Computed values

Compound  Space group  Theory  Result  observed
RbPtUS3  Cmcm  r²SCAN  energy of cohesion 4.85 eV atom⁻¹; electronic density of states at the Fermi level N(E$_F$) 0.43 per eV per atom; band-structure Sommerfeld coefficient γ$_{band}$ 6.06 mJ/(mol K²); ρ 6.87 g/cm3; formation energy with SOC -1.391 eV atom⁻¹  -
Al3 Ca1 Pd2  P6/mmm  r²SCAN  ΔE$_{hull}$ 49 meV per atom; energy of cohesion 4.27 eV atom⁻¹; electronic density of states at the Fermi level N(E$_F$) 0.51 per eV per atom; band-structure Sommerfeld coefficient γ$_{band}$ 7.20 mJ/(mol K²); ρ 5.16 g/cm3  -
A15 Ti$_3$Ir  -  PBEsol+DMFT at 600 K with a fixed double counting, paramagnetic  gap in the paramagnetic DMFT spectral function 0.0 eV; correlation-induced mass enhancement calculated with DMFT 1.19; linear specific-heat coefficient γ (DMFT, per f.u.) 18.2 mJ/(mol K²); DMFT instantaneous local magnetic moment 1.633 μ_B; long-time local moment from DMFT 0.19 μ_B  band gap = 0 eV (a metal, no gap), Sommerfeld coefficient = 22.48 mJ/(mol K²) (from the heat capacity, on a polycrystal)
Fe1 Ru1 Ti6  I4/mmm  r²SCAN  ΔE$_{hull}$ 63 meV per atom; energy of cohesion 5.09 eV atom⁻¹; electronic density of states at the Fermi level N(E$_F$) 1.02 per eV per atom; band-structure Sommerfeld coefficient γ$_{band}$ 19.20 mJ/(mol K²); ρ 5.97 g/cm3  -
Ba2 F2 Ir1 Rh1 Sb2  P-4m2  PBEsol+DMFT  coefficient of the T-linear term in the electronic heat capacity 11.112 mJ/(mol K²)  -
Fe4 Mg1 Nb1  F-43m  r²SCAN  ΔE$_{hull}$ 41 meV per atom; energy of cohesion 4.44 eV atom⁻¹; electronic density of states at the Fermi level N(E$_F$) 0.33 per eV per atom; band-structure Sommerfeld coefficient γ$_{band}$ 4.62 mJ/(mol K²); ρ 6.98 g/cm3  -
Mg2RhZn6  P42/mnm  r²SCAN  ΔE$_{hull}$ 96 meV per atom; energy of cohesion 2.16 eV atom⁻¹; electronic density of states at the Fermi level N(E$_F$) 0.24 per eV per atom; band-structure Sommerfeld coefficient γ$_{band}$ 5.13 mJ/(mol K²); ρ 6.83 g/cm3  -
Ca3Tl2Pb  Cmmm  r²SCAN  ΔE$_{hull}$ 4 meV per atom; energy of cohesion 2.78 eV atom⁻¹; electronic density of states at the Fermi level N(E$_F$) 0.43 per eV per atom; band-structure Sommerfeld coefficient γ$_{band}$ 6.12 mJ/(mol K²); ρ 6.99 g/cm3; formation energy with SOC -0.616 eV atom⁻¹  -